Calculated properties

Within r2SCAN+rVV10, triclinic Na<sub>2</sub>P<sub>2</sub>O<sub>3</sub>S<sub>3</sub> (P1, triclinic) is found to have an average volume per atom of 19 Å³/atom.
Within PET-MAD-S 1.6+D3(BJ) (machine-learned potential), trigonal CaPb<sub>3</sub>I<sub>8</sub> (P-3m1, trigonal) is found to have an isotropic shear modulus μ (Hill approximation) of 6.37 GPa, a Young's modulus (Voigt–Reuss–Hill average) of 16.40 GPa, an elastic constant C<sub>11</sub> of 28.95 GPa, an elastic constant C<sub>12</sub> of 8.16 GPa, an elastic constant C<sub>13</sub> of 8.16 GPa and an elastic constant C<sub>33</sub> of 14.90 GPa.
monoclinic Mg<sub>2</sub>ZnCl<sub>6</sub> (Cm, monoclinic) was studied in a hybrid's calculation of manganese's light (HSE06 ΔSCF on r2SCAN+U's structure, scaled to measurement), where its photon energy of Mn(II) emission equals 1.86 eV.
cubic IrBe<sub>2</sub>Zn (Fm-3m, cubic) was studied in r²SCAN, where its density ρ equals 10.60 g/cm³, its cohesive energy of the solid equals 4.38 eV/atom and its Fermi-level density of states equals 0.29 per eV per atom.
tetragonal Hf<sub>5</sub>CuAl<sub>2</sub> (I4/mcm, tetragonal) was studied in r²SCAN, where its density ρ equals 10.86 g/cm³, its decomposition energy (negative if stable) equals 96 meV/atom, its cohesive energy of the solid equals 5.58 eV/atom and its Fermi-level density of states equals 0.77 per eV per atom.
Within r²SCAN, cubic perovskite CsSrF<sub>3</sub> is found to have a ΔH<sub>f</sub> of -3.7 eV/atom.
Within r2SCAN+rVV10, rhombohedral Rb<sub>2</sub>PuF<sub>6</sub> (R-3m, rhombohedral) is found to have an average volume per atom of 31 Å³/atom.
Within DFT-LDA, RbI (Pm-3m) (on the lattice of CsI) is found to have a harmonic mean of the directional hole effective masses of 0.856 m_e.
Within r²SCAN, K2Be2O3 (P-1) (remark: without LO-TO splitting) is found to have a highest phonon wavenumber at q = 0 (without LO–TO splitting) of 1176 cm⁻¹.
cubic Fe<sub>3</sub>Ag (Pm-3m, cubic) was studied in GGA-PBE, where its average volume per atom equals 13 Å³/atom.
TlInS<sub>2</sub>-III was studied in GGA-PBEsol, where its relative energy vs. the R-3m polymorph equals -2.01 meV/atom.
Within GGA-PBEsol, delafossite CuGaO2 (R-3m) (at 20 GPa) is found to have an isotropic shear modulus μ (Hill approximation) of 56.93 GPa, a Young's modulus (Voigt–Reuss–Hill average) of 158.8 GPa, an elastic constant C<sub>11</sub> of 342.7 GPa, an elastic constant C<sub>12</sub> of 146.6 GPa and an elastic constant C<sub>13</sub> of 176.9 GPa.
Within r²SCAN, trigonal Ru<sub>2</sub>CuNi (P3m1, trigonal) (in the unit cell of Ru<sub>2</sub>IrNi) is found to have a ρλ figure of merit for basal-plane transport of 6.815 10⁻¹⁶ Ω m² and a ρ<sub>0</sub> × λ (∥ c) of 9.946 10⁻¹⁶ Ω m².
Within GGA-PBE, rhombohedral NaTaN<sub>2</sub> (R-3m, rhombohedral) (-2.4% equibiaxial strain in (11-20)) is found to have an average volume per atom of 12 Å³/atom.
monoclinic HgIBr (Cm, monoclinic) was studied in r2SCAN+D4, where its density ρ equals 6.05 g/cm³ and its decomposition energy (negative if stable) equals 8 meV/atom.
VTa2C3 (P-3m1) was studied in rev-vdW-DF2, where its theoretical E<sub>g</sub> equals 0.0 eV.
layered LiRhO<sub>2</sub> (+1.6% uniaxial deformation along [11-20]) was studied in PET-OMat-S (machine-learned potential), where its strain energy E<sub>s</sub> equals 1.296 meV/atom and its uniaxial stress σ (positive in tension) equals 2.755 GPa.
MgAgAs-type TiPtGe (under 3 GPa) was studied in PET-OMAD-S (machine-learned potential) (remark: without LO-TO splitting), where its highest phonon wavenumber at q = 0 (without LO–TO splitting) equals 255 cm⁻¹.
orthorhombic Be<sub>2</sub>SiON<sub>2</sub> (Cmc2<sub>1</sub>, orthorhombic) was studied in AFQMC on cohesion (with the RPA's size correction), where its auxiliary-field QMC cohesive energy E<sub>coh</sub> equals 5.98 eV/atom and its relative correlation contribution to the cohesive energy equals 30 %.
Sr2CaCl6 (P-62m) was studied in r²SCAN, where its r2SCAN starting-point direct band gap equals 5.11 eV.
Within r²SCAN, LiPdH (P4/mmm) is found to have a density ρ of 6.35 g/cm³, a decomposition energy (negative if stable) of -6 meV/atom, a cohesive energy of the solid of 3.09 eV/atom and a Fermi-level density of states of 0.17 per eV per atom.
Within r2SCAN+rVV10, NaAuTe4 (P2/c) is found to have a bulk modulus B<sub>0</sub> of 21 GPa.
Within vdW-DF2, hexagonal TiAgAl<sub>2</sub> (P-6m2, hexagonal) (remark: doubtful: it includes the strain energy of another functional's geometry) is found to have a ΔH<sub>f</sub> of -0.1 eV/atom.
Within r²SCAN, ζ-Fe2N-type V<sub>2</sub>C is found to have a transport spin polarization (negative if minority spins dominate) of 0.0 %, a minimum directional plasma frequency of 2.06 eV, a highest Drude plasma frequency along any direction of 2.75 eV, a resistivity × mean free path (ρλ) of 19.8 10⁻¹⁶ Ω m², a ρλ along the best axis of 17.1 10⁻¹⁶ Ω m² and a ρ<sub>0λ</sub> along the worst transport axis of 27.3 10⁻¹⁶ Ω m².
Au4PbSb3 (Imm2) was studied in GGA-PBEsol, where its superconducting coherence length in the clean limit equals 731 nm, its twice the first moment of the Eliashberg function α²F(ω) equals 43 meV², its London penetration depth λ<sub>L</sub> in the clean limit equals 51 nm and its ω<sub>ln</sub> equals 6.6 meV.
rhombohedral LuCu<sub>2</sub>Se<sub>2</sub>I (R3m, rhombohedral) was studied in a calculation of effective masses (r2SCAN on HSE06's structure, without spin-orbit coupling), where its m<sub>h</sub>* along the lightest direction equals 0.686 m_e, its hole effective mass in the heaviest direction equals 2.281 m_e and its splitting between the top two valence bands at the VBM equals 0.00 eV.
LaNbS4 (C2/c) was studied in GGA-PBEsol, where its ΔH<sub>f</sub> equals -1.4 eV/atom.
trigonal CsRbSeO<sub>4</sub> (P-3m1, trigonal) was studied in r²SCAN, where its Raman shift of the strongest line above 50 cm⁻¹ equals 837 cm⁻¹, its Raman scattering efficiency of the strongest peak above 50 cm⁻¹ equals 112.9 10⁻⁹ per cm and steradian, its combined scattering efficiency of all Raman peaks above 50 cm⁻¹ (longitudinal optical phonons omitted) equals 249.6 10⁻⁹ per cm and steradian and its integrated intensity of the dominant Raman line normalised to the sum over all lines above 50 cm⁻¹ (LO lines excluded) equals 45 %.
Within r2SCAN+rVV10, orthorhombic ordered SrZnSb<sub>0.5</sub>As<sub>1.5</sub> (Imm2, orthorhombic) is found to have a ΔH<sub>f</sub> of -0.8 eV/atom.
Within GGA-PBE, LiBaVS4 (Ama2) is found to have an average volume per atom of 26 Å³/atom.
GdNi3B (Pm-3m) was studied in r²SCAN, where its average volume per atom equals 13 Å³/atom.
Within r²SCAN, SrPdP (P-6m2) is found to have an optical transmission window width above the lowest-energy plasmon of 0.00 eV, an energy width of the hyperbolic regime of 0.52 eV, a CIELAB chroma of 2, a CIELAB L* of 73, a CIELAB red–green component of 0.00 and a CIE b* of 1.